Calculated properties

cubic iron monoaluminide in Pm3̄m | vdW-DF3-opt2 | Fe spin moment 0.69 μ_B; vs experiment: ordered moment = 0 μB (for Fe)
double perovskite Cs2NaFeCl6 in Fm-3m | vdW-DF2 | Fe spin moment 3.84 μ_B; vs experiment: ordered moment = 3.4 μB (for Fe, 1.5 K, neutron powder diffraction)
triclinic FeGe(OH)₆ in P1 | RPBE | Fe spin moment 3.45 μ_B